Calculations on BiPO₄ (bismuth phosphate) [Cmcm] (at 4 GPa) with DFT-PBEsol yield a lowest optical phonon at the zone centre (negative if imaginary) of 10.58 cm⁻¹, a mean electronic relative permittivity of 4.373 and a long-wavelength refractive index (mean over directions) of 2.091.

Calculations on Pt2SiGe3 [P3m1] with optB88-vdW yield a lowest optical phonon at the zone centre (negative if imaginary) of 26.40 cm⁻¹.

With PET-OMat-S (machine-learned potential), we obtain for Ti₂ZrC [P6₃/mmc] a lowest optical phonon at the zone centre (negative if imaginary) of 24.79 cm⁻¹.

With PET-OMat-S+D3(BJ) (machine-learned potential), we obtain for Ga₃AlPAs₃ [P3m1] a lowest optical phonon at the zone centre (negative if imaginary) of 46.32 cm⁻¹.

With DFT-PBEsol, we obtain for In₄AlN₂Sb₃ [R3m] a lowest optical phonon at the zone centre (negative if imaginary) of 20.83 cm⁻¹.

Calculations on CsPbSb [P6₃mc] with DFT-PBEsol yield a lowest optical phonon at the zone centre (negative if imaginary) of 25.29 cm⁻¹.

Calculations on AlB2As3 [P3m1] with DFT-HSE06 yield a lowest optical phonon at the zone centre (negative if imaginary) of 82.72 cm⁻¹.

With DFT-HSE06, we obtain for InGa3P2As2 [P3m1] (at 4 GPa) a lowest optical phonon at the zone centre (negative if imaginary) of 46.75 cm⁻¹.

Calculations on CsK₄CuO₂Se [P4/mmm] with MACE-MPA-0 (machine-learned potential) yield a lowest optical phonon at the zone centre (negative if imaginary) of 41.12 cm⁻¹.

Calculations on Nb5Pb [Cmmm] with DFT-HSE06 yield a lowest optical phonon at the zone centre (negative if imaginary) of 88.27 cm⁻¹.

With DFT-r2SCAN, we obtain for chalcopyrite zinc silicon arsenide (at 2 GPa) a lowest optical phonon at the zone centre (negative if imaginary) of 79.12 cm⁻¹, a mean electronic relative permittivity of 10.83 and a long-wavelength refractive index (mean over directions) of 3.290. In experiments on ZnSiAs2 (I-42d) at ambient pressure, the electronic permittivity is 10.308 (in the basal plane) and the refractive index is 3.1 (experimental value quoted from a compilation).

Calculations on AgInSe2 [R-3m] with DFT-r2SCAN yield a lowest optical phonon at the zone centre (negative if imaginary) of 34.39 cm⁻¹.

With EAM (force field), we obtain for Au₃Ag [Pmm2] (at 1.5 GPa) a lowest optical phonon at the zone centre (negative if imaginary) of 53.11 cm⁻¹.

Calculations on In₄As₃P [Cm] with PET-MAD-S 1.6 (machine-learned potential) yield a lowest optical phonon at the zone centre (negative if imaginary) of 48.71 cm⁻¹.

Calculations on Na₂Ca₂PAs [P4mm] with DFT-PBEsol yield a lowest optical phonon at the zone centre (negative if imaginary) of -51.99 cm⁻¹, a mean electronic relative permittivity of 6.656 and a long-wavelength refractive index (mean over directions) of 2.580.

With r2SCAN+D3(BJ), we obtain for 3R-molybdenum disulfide [R3m] (uniaxial strain ∥ [11̄00]: +2%, transverse dimensions constant) a lowest optical phonon at the zone centre (negative if imaginary) of 284.0 cm⁻¹.

Calculations on YZnNiSn₂ [I4̄m2] (fixed YZnNiGe₂ cell) with DFT-r2SCAN yield a lowest optical phonon at the zone centre (negative if imaginary) of -65.95 cm⁻¹.

Calculations on cubic manganese hexafluorozirconate ((001) biaxial strain, ε = -0.5%) with DFT-r2SCAN yield a lowest optical phonon at the zone centre (negative if imaginary) of -44.32 cm⁻¹.

Calculations on Cu2InAlSe4 [I-4] (+1.5% biaxial strain in the (001) plane, other dimensions held) with DFT-HSE06 yield a lowest optical phonon at the zone centre (negative if imaginary) of 60.55 cm⁻¹.

Calculations on Bi₅SbWO₁₂ [P1] with DFT-r2SCAN yield a lowest optical phonon at the zone centre (negative if imaginary) of 60.93 cm⁻¹, a mean electronic relative permittivity of 5.859 and a long-wavelength refractive index (mean over directions) of 2.420.

With DFT-r2SCAN, we obtain for SrSnHgO2Cl2 [Cm] a lowest optical phonon at the zone centre (negative if imaginary) of 67.95 cm⁻¹, a mean electronic relative permittivity of 4.173 and a long-wavelength refractive index (mean over directions) of 2.043.

With DFT-PBEsol, we obtain for MgNiAgIn [F4̄3m] a lowest optical phonon at the zone centre (negative if imaginary) of 101.6 cm⁻¹, an electron-phonon coupling constant λ of 0.310 and an electrons' mean free path at 300 K of 13.96 nm.

Calculations on Y₄Pt₃Pd [P4/mmm] with DFT-PBEsol yield a lowest optical phonon at the zone centre (negative if imaginary) of 29.26 cm⁻¹, a resistivity from phonons at 300 K (in the basal plane) of 12.57 μΩ cm, a resistivity from phonons at 300 K (along c) of 12.03 μΩ cm, an electron-phonon coupling constant λ of 0.387 and an electrons' mean free path at 300 K of 8.181 nm.

Calculations on ZrHf₂SSe₅ [P3m1] (at 0.5 GPa) with rVV10 yield a lowest optical phonon at the zone centre (negative if imaginary) of 19.74 cm⁻¹.